DFT results

Co4Ga intermetallic (I4/m, tetragonal), (001)-plane biaxial strain: -3.6% by DFT-HSE06 => theoretical energy gap 0.00 eV
K4Nb6O17 (potassium niobium oxide) (Pna21, orthorhombic), geometry optimized with r2SCAN by B3LYP => theoretical energy gap 4.65 eV [experimental value: band gap 3.4 eV (layered structure)]
1T-TiSe2 by rev-vdW-DF2 => theoretical energy gap 0.00 eV [experimental value: band gap 0.08 eV (1T, normal state (1x1x1), 300 K, ARPES)]
Li2Y2USe6 (lithium yttrium uranium selenide) (C2/m, monoclinic) by DFT-HSE06 => theoretical energy gap 2.37 eV
NaAgCdSe2 (sodium silver cadmium selenide) (P3m1, trigonal) by DFT-HSE06 => theoretical energy gap 0.74 eV
hematite (Fe2O3) by DFT-HSE06 => theoretical energy gap 3.42 eV [experimental value: band gap 2.2 eV (hematite)]
Pb2O3 (lead oxide), (001) thin film, roughly 9 Å in thickness, outermost Pb sites occupied by Sn by HISS => theoretical energy gap 1.89 eV
Ca2WMoO6 (P21/c) by DFT-HSE06 => theoretical energy gap 1.16 eV
PtInSi (platinum indium silicide) (P4/nmm, tetragonal), +1.5% uniaxial strain parallel to [110] by DFT-HSE06 => theoretical energy gap 0.00 eV
AuGeTe (P1, triclinic) by r²SCAN+rVV10 => theoretical energy gap 0.00 eV
Bi3TeSe3 (P21/m, monoclinic) by r²SCAN+rVV10 => theoretical energy gap 0.00 eV
Rb2GeF4 (Cmcm, orthorhombic) by DFT-HSE06 => theoretical energy gap 3.78 eV
Ba3TiO5 (barium titanium oxide) (I4/mcm, tetragonal) by G0W0 with spin-orbit coupling => theoretical energy gap 4.76 eV
TlRa2BiO6 (thallium radium bismuth oxide) (I4/m, tetragonal) by DFT-HSE06 => theoretical energy gap 0.19 eV
Lu9ZnGa2 intermetallic (Cmmm, orthorhombic), in the Y9ZnGa2 lattice by DFT-PBEsol => theoretical energy gap 0.00 eV
Ag2MgSiO4 (I-4, tetragonal), pressurized to 4 GPa by DFT-r2SCAN => theoretical energy gap 1.17 eV
NaCaLuF6 (sodium calcium lutetium fluoride) (P3, trigonal) by DFT-r2SCAN => theoretical energy gap 8.06 eV
ordered Sr0.5Ca0.5AlSiO4F (C2, monoclinic) by DD-RSH-CAM+SOC => theoretical energy gap 9.63 eV
K3PmDy2Se6 (C2/m) by DFT-HSE06 (remark: 4f levels left out) => theoretical energy gap 2.68 eV
ordered MnS0.2Se0.6Te0.2 (R3m, rhombohedral), in the Zn5SSe3Te lattice by PBEsol+DMFT => theoretical energy gap 0.39 eV
Cs2SrZn2S4 (cesium strontium zinc sulfide) (C2/m, monoclinic) by DFT-HSE06 => theoretical energy gap 3.37 eV
ordered Hf0.5Ti0.5S2 (P-3m1, trigonal), (0001)-plane biaxial strain: +1.2% by DFT (LDA) => theoretical energy gap 0.23 eV
Sr2PaVS6 (P21/c) by DFT-r2SCAN => theoretical energy gap 0.41 eV
Li9NSe3 (Pm-3m, cubic), in the Li9NS3 lattice by HSEsol => theoretical energy gap 3.08 eV
K3AgO2 (Pnnm) by DFT-r2SCAN => theoretical energy gap 2.12 eV
Zn5Si2O8(O2) (C2221) by TASK => theoretical energy gap 3.29 eV
CrVS3 (chromium vanadium sulfide) (R-3, rhombohedral) by DFT-HSE06 => theoretical energy gap 1.52 eV
Tl2PaCl6 (thallium protactinium chloride) (P21/c, monoclinic) by r²SCAN+rVV10 => theoretical energy gap 1.34 eV
Rb2Ni(SO4)2·6H2O (P21/c) by DFT-HSE06 => theoretical energy gap 6.34 eV
Pt4Ni5 intermetallic (I4/mmm, tetragonal), (1 0 0) surface plane, 11.7 Å thick layer by DFT-HSE06 => theoretical energy gap 0.00 eV
Pd3PtAu2 intermetallic (P4/mmm, tetragonal) by DFT-r2SCAN => theoretical energy gap 0.00 eV
GaY3N4 (gallium yttrium nitride) (C2/m, monoclinic) by DFT-PBEsol => theoretical energy gap 0.67 eV